First-principles data

Compound  Symmetry  Case  measured  Functional  Remark  Result
SRO  P6_3mc, #186  under 15 GPa  -  PBEsol+DMFT  -  max. long-lived d moment (PM state) 0.609 Bohr magnetons; highest instantaneous on-site magnetic moment of the d electrons 1.598 Bohr magnetons; ratio of the quasiparticle effective mass to the band mass 1.711
Sc3AlO (scandium aluminum oxide)  Cmmm, #65  -  -  r2SCAN  -  11 component of the elastic stiffness tensor in Voigt notation 198 GPa; 12 component of the elastic stiffness tensor in Voigt notation 43.6 GPa; 13 component of the elastic stiffness tensor in Voigt notation 61.4 GPa; 22 component of the elastic stiffness tensor in Voigt notation 173 GPa; 23 component of the elastic stiffness tensor in Voigt notation 57.5 GPa; 33 component of the elastic stiffness tensor in Voigt notation 223 GPa
Cu4Ca3Ba2TlO11  Pmm2, #25  -  -  r2SCAN  -  nearest-neighbour Cu–O distance 1.91 Å; nearest-neighbour Tl–O distance 2.11 Å; nearest-neighbour Ca–O distance 2.38 Å; nearest-neighbour Ba–O distance 2.67 Å
CuBr2·4H2O  P2_1/c, #14  -  -  r²SCAN+U+rVV10  -  number of 3d electrons per copper atom in filled states 9.3; occupied Cu 3d band centre relative to the VBM -3.57 eV; number of 2p electrons per oxygen atom in filled states 5.0; occupied O 2p band centre relative to the VBM -5.20 eV; number of 1s electrons per hydrogen atom in filled states 0.4; occupied H 1s band centre relative to the VBM -7.92 eV
6H-silicon carbide  -  C vacancy (V_C), 2b site at fractional coordinates 1/3, 2/3, 0.04, optimal growth conditions for forming this defect  -  r²SCAN with HSE06 band edges  -  formation energy in the +2 charge state with the Fermi level at the valence band maximum 0.73 eV; formation energy in the +1 charge state with the Fermi level at the valence band maximum 2.42 eV; formation energy in the 0 charge state with the Fermi level at the valence band maximum 4.35 eV; formation energy in the -1 charge state with the Fermi level at the valence band maximum 7.16 eV; formation energy in the -2 charge state with the Fermi level at the valence band maximum 10.01 eV
monoclinic ZnSiO3(100) with a cubic Si(111) overlayer  -  -  -  r²SCAN+rVV10  -  minimum interfacial distance 1.68 Å
CaLa2PtO (calcium lanthanum platinum oxide)  P4/mmm, #123  -  -  SevenNet-l3i5 (machine-learned potential)  -  atomic volume 23.7 A^3/atom
LaTlSe2 (lanthanum thallium selenide)  R-3m, #166  -  -  PBEsol  -  elastic stiffness coefficient c13 29.75 GPa; elastic stiffness coefficient c33 58.42 GPa; elastic stiffness coefficient c44 26.40 GPa; Poisson's ratio (Hill) 0.279; longitudinal wave speed cL in a polycrystal 3.183 km/s; polycrystalline transverse sound velocity 1.762 km/s
ZrMo2NbN4 (zirconium molybdenum niobium nitride)  P4/mmm, #123  -  -  PBEsol  -  lowest q = 0 optical phonon frequency ν_opt (minus sign if imaginary) -235.5 cm⁻¹
Pd2B (palladium boride)  Pnnm, #58  (001) surface plane, film 6.2 angstroms in thickness  -  r2SCAN  doubtful  DOS within ~0.2 eV of EF 0.414 states/eV per atom
K2LiAlCl6 (potassium lithium aluminum chloride)  Fm-3m, #225  -  -  r²SCAN shifted to the HSE06 gap  -  direct absorption edge (α = 10 μm⁻¹) 6.90 eV; direct absorption coefficient at 589 nm 0.00 per μm; η_max of an ideal 0.5 μm thick solar cell (direct transitions only) 0.0 %
Mn2CoGaN (manganese cobalt gallium nitride)  C2/m, #12  -  -  r2SCAN  -  number of 3d electrons per manganese atom in filled states 5.6; Mn 3d-band center vs. EF (occupied states) -2.91 eV; number of 3d electrons per cobalt atom in filled states 7.8; Co 3d-band center vs. EF (occupied states) -2.10 eV; number of 4s electrons per gallium atom in filled states 1.4; Ga 4s-band center vs. EF (occupied states) -7.35 eV
CrAlSbO6  P4_2nm, #102  -  -  r²SCAN+U  -  principal component of the electric field gradient at the aluminum site 0.63 ×10²¹ V/m²; (Vxx − Vyy)/Vzz at the Al site 0.42; abs(CQ) for Al 2.22 MHz; Al NQR frequency ν_NQR (highest line) 0.644 MHz; principal component of the electric field gradient at the chromium site -9.89 ×10²¹ V/m²; (Vxx − Vyy)/Vzz at the Cr site 0.29
BaSrHfS4 (barium strontium hafnium sulfide)  I4mm, #107  -  -  HSE06  -  computed Eg (direct) 1.74 eV; computed energy gap including spin-orbit interaction 1.50 eV; computed SOC-corrected minimum direct gap 1.68 eV
LaIr2O6 (lanthanum iridium oxide)  P-31m, #162  -  -  r²SCAN+SOC  -  magnetocrystalline anisotropy constant 9.35 MJ/m³; magnetic anisotropy energy (MAE) 3.6 meV per magnetic atom
ThPa2O6 (thorium protactinium oxide)  P-3m1, #164  -  -  r2SCAN  -  net magnetization 0.22 μB per atom
BaP4Te2  Pnma, #62  Se replacing P (Se_P), Wyckoff 4c, x = 0.1, y = 0.25, z = 0.67  -  r²SCAN+rVV10 with HSE06 band edges  further charges may be stable  emission FWHM at room temperature for hole capture in charge state -1 0.31 eV
intermetallic Sr3CaAg  Cm, #8  -  -  r2SCAN  -  ρλ along the worst axis 53.2 ×10⁻¹⁶ Ω m²; spin polarization of the current -9 %
intermetallic TaNiRhCu  I-4m2, #119  -  -  r2SCAN  -  ρλ along the worst axis 15.0 ×10⁻¹⁶ Ω m²
intermetallic Nb4Mo3Pt  Pmmm, #47  -  -  HSEsol  -  atomic volume 16.2 A^3/atom
Cu2YGdO2Te2  P4mm, #99  -  -  r2SCAN  -  DOS effective mass md* of the conduction band 4.4 m0; effective density of states at the conduction band edge at room temperature 2.3e+20 cm⁻³; separation between the lowest conduction band and the next one of the same spin 0.00 eV; hole effective mass 0.54 m0; density-of-states mass md* for holes 2.9 m0; effective DOS Nv (T = 300 K) 1.2e+20 cm⁻³
La2AgAuO4 (lanthanum silver gold oxide)  P-1, #2  -  -  SCAN  -  computed electronic band gap 2.06 eV
C19H19NO  Cc, #9  -  -  r²SCAN+rVV10  -  convex hull distance ΔE_hull 162 meV per atom; E_coh 5.03 eV atom⁻¹; mass density 1.35 g/cm^3
FeO  Cmc21  on the lattice of MnO  FeO (Fm-3m): ordered moment = 4.03 μB (for Fe, for the composition Fe₀.₉₉O, at 8 K, by neutron diffraction, on a powder)  LDA  -  DOS within ~0.4 eV of EF 1.336 states/eV per atom; maximum local spin moment 3.039 Bohr magnetons